DFT results

YRhZn (No. 189)
functional: r2SCAN
mean atomic volume: 18.7 A^3/atom

Sr5Al2Si2N8 (Pbcn)
functional: r2SCAN
m*_DOS (electrons): 1.7 m_0
effective density of states for electrons at T = 300 K: 5.7e+19 cm^-3
E_CB2 − E_CB1: 0.00 eV
hole effective mass: 2.1 m_0
m*_DOS,h: 2.6 m_0
hole effective density of states (Nv) at 300 K: 1.1e+20 cm^-3

ScZrSi (No. 129)
functional: r2SCAN
zz component of the Sc electric-field-gradient tensor in its principal axis system: -3.30 ×10²¹ V/m²
asymmetry parameter η of the Sc EFG tensor: 0.00
Sc quadrupolar coupling constant CQ (absolute value): 17.5 MHz
highest NQR transition frequency for Sc: 3.76 MHz
zz component of the Zr electric-field-gradient tensor in its principal axis system: -4.65 ×10²¹ V/m²
asymmetry parameter η of the Zr EFG tensor: 0.00

AgAu4Sn (No. 12)
functional: r2SCAN
plasma frequency: 6.86 eV
vF,rms: 11.7 ×10⁵ m/s
ρ0 × λ: 12.8 ×10⁻¹⁶ Ω m²
minimum plasma frequency: 6.27 eV
largest principal plasma frequency: 7.15 eV
resistivity × MFP along the best axis: 11.7 ×10⁻¹⁶ Ω m²

SrYGa (No. 62)
functional: r2SCAN
zz component of the Sr electric-field-gradient tensor in its principal axis system: -1.99 ×10²¹ V/m²
asymmetry parameter η of the Sr EFG tensor: 0.76
Sr quadrupolar coupling constant CQ (absolute value): 14.7 MHz
highest NQR transition frequency for Sr: 2.33 MHz
zz component of the Y electric-field-gradient tensor in its principal axis system: 3.40 ×10²¹ V/m²
asymmetry parameter η of the Y EFG tensor: 0.03

moly disulfide (MoS2) (No. 194)
functional: HSE06+D3
mean atomic volume: 16.6 A^3/atom
observed: volume 17.86 Å³/atom (diffraction)

(01-11) KNaTi2Te4 surface (No. 164)
functional: r2SCAN
remark: may be polar
γ_surf: 0.29 J/m^2

AuCu3-type YSn3 (No. 221)
functional: r2SCAN
r2SCAN logarithmically averaged phonon energy ħω_log: 7.2 meV
intrinsic London penetration depth calculated with r²SCAN: 39 nm
clean-limit coherence length (r2SCAN): 70 nm
r2SCAN superconducting gap anisotropy on the Fermi surface: 14 %
r2SCAN product λ⟨ω²⟩ of EPC constant and mean square phonon frequency: 107 meV²